Simulation summary

We ran PBEsol, harmonic, at constant volume on NbRuSb in F-43m (element: Sb) and found that its vibrational heat capacity at 298 K from PBEsol harmonic phonon calculations is 69.9 J/(mol K).
We ran PET-OMAD-S (machine-learned potential) on fluorite-type BaF$_2$ and found that its average linear CTE at 300 K is 20.64 ppm/K, its Gruneisen gamma at 300 K is 1.903, its isobaric heat capacity C$_p$ at T = 300 K is 72.54 J/(mol K) and its entropy at 298.15 K is 98.88 J/(mol K). In experiments on it, the Grüneisen parameter is 1.57 (CaF2 structure, thermodynamic), the heat capacity is 71.1 J/(mol K) (300.7 K) and the standard entropy is 23.03 cal/(mol K) (298 K).
When Sm$_2$CuCoO$_6$ in R$\bar{3}$, #148 is calculated with PBEsol, harmonic, the edge ratio ν$_{high}$/ν$_{low}$ of the lowest-frequency vibrational band gap calculated with PBEsol (1 if no gap opens) is 1.08, the zero-point vibrational energy calculated with PBEsol is 57.4 meV/atom and the vibrational entropy at 298 K (PBEsol) is 228 J/(mol K).
We ran DFT (PBEsol) on ordered Ge$_{0.25}$Si$_{0.75}$ in P$\bar{4}$m2, #115 and found that its softest optical mode frequency at q = 0 (negative if unstable) is 116.9 cm⁻¹, its average linear CTE at 300 K is 3.171 ppm/K, its CTE perpendicular to c at 300 K is 3.110 ppm/K, its α$_c$ at 300 K is 3.292 ppm/K, its Gruneisen gamma at 300 K is 0.498 and its isobaric heat capacity C$_p$ at T = 300 K is 20.80 J/(mol K).
When rock-salt ScP in Fm-3m is calculated with PET-OMAD-S (machine-learned potential), the average linear CTE at 300 K is 11.44 ppm/K, the Gruneisen gamma at 300 K is 1.674, the isobaric heat capacity C$_p$ at T = 300 K is 44.86 J/(mol K) and the entropy at 298.15 K is 46.98 J/(mol K).
When L12 TiPt$_3$ is calculated with PBEsol, quasi-harmonic to first order, at constant pressure, with the electrons' part, if any, the PBEsol specific heat at constant pressure at 300 K is 98.4 J/(mol K).
When V$_2$C in P$\bar{3}$m1, #164 is calculated with DFT (PBEsol), the softest optical mode frequency at q = 0 (negative if unstable) is 227.2 cm⁻¹, the average linear CTE at 300 K is 4.946 ppm/K, the CTE perpendicular to c at 300 K is 5.708 ppm/K, the α$_c$ at 300 K is 3.422 ppm/K, the Gruneisen gamma at 300 K is 1.218 and the isobaric heat capacity C$_p$ at T = 300 K is 55.56 J/(mol K). Experiment gives V2C (α, Pbcn) a heat capacity of 55.9 J/(mol K) (298.15 K).
We ran PET-OMAD-S (machine-learned potential) on In$_2$AlSb$_3$ in P3m1, #156 and found that its softest optical mode frequency at q = 0 (negative if unstable) is 35.71 cm⁻¹, its average linear CTE at 300 K is 8.451 ppm/K, its Gruneisen gamma at 300 K is 0.944, its isobaric heat capacity C$_p$ at T = 300 K is 143.58 J/(mol K) and its entropy at 298.15 K is 242.34 J/(mol K).
We ran r2SCAN+rVV10, harmonic, at constant volume on Pd$_3$W$_4$Se$_4$S$_{10}$ in C2, #5 and found that its harmonic heat capacity C$_V$ at 298 K (r2SCAN) is 460 J/(mol K).
When beta-BeO is calculated with DFT (PBEsol), the softest optical mode frequency at q = 0 (negative if unstable) is 181.4 cm⁻¹, the isobaric heat capacity C$_p$ at T = 300 K is 26.30 J/(mol K) and the entropy at 298.15 K is 14.840 J/(mol K). In experiments on BeO (P63mc), the heat capacity is 24.92 J/(mol K). In experiments on BeO (bromellite, P63mc), the standard entropy is 3.37 cal/(mol K) (298 K).
When TlPb$_2$ScS$_4$ in Cmmm, #65 is calculated with PBEsol, harmonic, the edge ratio ν$_{high}$/ν$_{low}$ of the lowest-frequency vibrational band gap calculated with PBEsol (1 if no gap opens) is 1, the zero-point vibrational energy calculated with PBEsol is 25.9 meV/atom, the vibrational entropy at 298 K (PBEsol) is 324.8 J/(mol K) and the vibrational heat capacity at 298 K from PBEsol harmonic phonon calculations is 190.4 J/(mol K).
We ran PET-OMAD-S (machine-learned potential) on ordered Zn$_{0.25}$Cd$_{0.75}$Se in P$\bar{4}$3m, #215 and found that its average linear CTE at 300 K is 3.934 ppm/K, its Gruneisen gamma at 300 K is 0.426, its isobaric heat capacity C$_p$ at T = 300 K is 48.04 J/(mol K) and its entropy at 298.15 K is 82.64 J/(mol K).
We ran DFT (PBEsol) on AlBAs$_2$ in P$\bar{4}$m2, #115 and found that its average linear CTE at 300 K is 4.805 ppm/K, its Gruneisen gamma at 300 K is 0.732, its isobaric heat capacity C$_p$ at T = 300 K is 81.80 J/(mol K) and its entropy at 298.15 K is 90.08 J/(mol K).
We ran PBEsol, quasi-harmonic to first order, at constant pressure, with the electrons' part, if any on rock-salt ScN in Fm-3m and found that its PBEsol specific heat at constant pressure at 300 K is 38.4 J/(mol K). As measured, ScN (Fm-3m) has a heat capacity of 37.1 J/(mol K) (298.15 K).
When LaTc2Ga2B in P4/mmm (at: A) is calculated with a learned potential, harmonic, on a structure that the potential relaxed and DFT didn't, the ω$_{upper}$/ω$_{lower}$ of the lowest phonon gap (MLIP, 1 if none) is 1.26, the MLIP zero-point energy E$_{ZPE}$ is 43.3 meV/atom, the harmonic lattice entropy at 298 K from ML force field phonons is 171.0 J/(mol K) and the lowest-lying MLIP phonon frequency at q = A (negative for an unstable mode) is 84 cm⁻¹.
We ran DFT (PBEsol) on rock-salt BaS in Fm$\bar{3}$m, #225 and found that its average linear CTE at 300 K is 13.02 ppm/K, its Gruneisen gamma at 300 K is 1.458, its isobaric heat capacity C$_p$ at T = 300 K is 48.88 J/(mol K) and its entropy at 298.15 K is 78.84 J/(mol K). Experiment gives it a linear thermal expansion coefficient of 12 10⁻⁶/K (cubic, 298 to 1273 K), a heat capacity of 49.4 J/(mol K) (298.15 K, evaluated compilation) and a standard entropy of 78.2 J/(mol K) (cubic, 298 K).
We ran a learned potential, harmonic, at constant volume, on a structure that the potential relaxed and DFT didn't on β-Y$_2$Si$_2$O$_7$ (element: Y) and found that its harmonic heat capacity at 298 K by a learned potential is 185 J/(mol K).
We ran DFT (PBEsol) on scheelite SrWO4 in I41/a and found that its average linear CTE at 300 K is 11.75 ppm/K, its Gruneisen gamma at 300 K is 1.136, its isobaric heat capacity C$_p$ at T = 300 K is 116.58 J/(mol K) and its entropy at 298.15 K is 141.78 J/(mol K). As measured, SrWO4 (I41/a) has a linear thermal expansion coefficient of 18.78 10⁻⁶/K (along c, 303.15 to 773.15 K, dilatometry), a heat capacity of 125.5 J/(mol K) (298 K) and a standard entropy of 138 J/(mol K) (tetragonal, 298 K).
When L12 Pt$_3$Sn (9 GPa) is calculated with DFT (PBEsol), the softest optical mode frequency at q = 0 (negative if unstable) is 102.3 cm⁻¹, the average linear CTE at 300 K is 8.844 ppm/K, the Gruneisen gamma at 300 K is 2.834, the isobaric heat capacity C$_p$ at T = 300 K is 99.64 J/(mol K) and the entropy at 298.15 K is 163.72 J/(mol K).
We ran DFT (PBEsol) on GeSi7 in P3m1 and found that its softest optical mode frequency at q = 0 (negative if unstable) is 71.97 cm⁻¹, its average linear CTE at 300 K is 2.422 ppm/K, its CTE perpendicular to c at 300 K is 2.261 ppm/K, its α$_c$ at 300 K is 2.743 ppm/K, its Gruneisen gamma at 300 K is 0.395 and its isobaric heat capacity C$_p$ at T = 300 K is 163.28 J/(mol K).
We ran DFT-LDA on B2 MgAg and found that its average linear CTE at 300 K is 19.51 ppm/K, its Gruneisen gamma at 300 K is 2.077, its isobaric heat capacity C$_p$ at T = 300 K is 49.18 J/(mol K) and its entropy at 298.15 K is 74.10 J/(mol K). In the lab, it shows a linear thermal expansion coefficient of 21 10⁻⁶/K (293 K) and a heat capacity of 50.2 J/(mol K) (298 K).
When Li$_3$BO$_3$ in P6$_3$/m, #176 is calculated with PBEsol, harmonic, the edge ratio ν$_{high}$/ν$_{low}$ of the lowest-frequency vibrational band gap calculated with PBEsol (1 if no gap opens) is 1.02, the zero-point vibrational energy calculated with PBEsol is 94.7 meV/atom and the vibrational entropy at 298 K (PBEsol) is 92.4 J/(mol K).
When NbAl$_4$ in P4/nmm, #129 is calculated with PET-MAD corrected by r2SCAN, by thermodynamic integration, the m.p. is 1793 K, the ΔH$_{fus}$ (DFT-corrected potential) is 139.5 kJ/mol and the relative volume change upon melting from a DFT-corrected interatomic potential is 9.9 %.
When Ru$_3$Pd in Pm$\bar{3}$m, #221 is calculated with PET-OMAD-S (machine-learned potential), the average linear CTE at 300 K is 9.104 ppm/K, the Gruneisen gamma at 300 K is 2.749, the isobaric heat capacity C$_p$ at T = 300 K is 96.56 J/(mol K) and the entropy at 298.15 K is 127.04 J/(mol K).
We ran PBEsol, quasi-harmonic to first order, at constant pressure, with the electrons' part, if any on Sc6Ni16Si7 in Fm-3m and found that its PBEsol specific heat at constant pressure at 300 K is 676 J/(mol K).
We ran r2SCAN+U, harmonic, at constant volume on spinel ZnCo$_2$O$_4$ and found that its vibrational heat capacity C$_v$ at 298 K from r2SCAN+U harmonic phonons is 119.0 J/(mol K).
We ran PET-OMAD, quasi-harmonic to first order, at constant pressure, on a structure that the potential relaxed and DFT didn't on cubic NbC and found that its heat capacity at constant pressure at 300 K by a learned potential is 38.6 J/(mol K). Experimentally, NbC (Fm-3m) has a heat capacity of 36.8 J/(mol K) (B1).
We ran PBEsol, quasi-harmonic to first order, at constant pressure on WO$_2$ in P2$_1$, #4 and found that its PBEsol specific heat at constant pressure at 300 K is 54.6 J/(mol K). When WO2 (P21/c) is measured, the heat capacity is 55.7 J/(mol K) (298.15 K).
When ordered YAs$_{0.25}$P$_{0.75}$ in Pm$\bar{3}$m, #221 is calculated with PET-OMAD-S (machine-learned potential), the average linear CTE at 300 K is 13.38 ppm/K, the Gruneisen gamma at 300 K is 1.870, the isobaric heat capacity C$_p$ at T = 300 K is 47.24 J/(mol K) and the entropy at 298.15 K is 59.36 J/(mol K).
When AgPt in P$\bar{3}$m1, #164 is calculated with PET-OMAD-S (machine-learned potential), the softest optical mode frequency at q = 0 (negative if unstable) is 42.99 cm⁻¹, the average linear CTE at 300 K is 10.74 ppm/K, the CTE perpendicular to c at 300 K is 9.521 ppm/K, the α$_c$ at 300 K is 13.17 ppm/K, the Gruneisen gamma at 300 K is 2.270 and the isobaric heat capacity C$_p$ at T = 300 K is 49.38 J/(mol K).
When PrNdSb2 in R-3m is calculated with PBEsol, quasi-harmonic to first order, at constant pressure, with the electrons' part, if any, the PBEsol specific heat at constant pressure at 300 K is 99.2 J/(mol K).
When Hf$_3$NbC$_4$ in Pm$\bar{3}$m, #221 is calculated with DFT (PBEsol), the average linear CTE at 300 K is 5.702 ppm/K, the Gruneisen gamma at 300 K is 1.772, the isobaric heat capacity C$_p$ at T = 300 K is 152.08 J/(mol K) and the entropy at 298.15 K is 153.28 J/(mol K).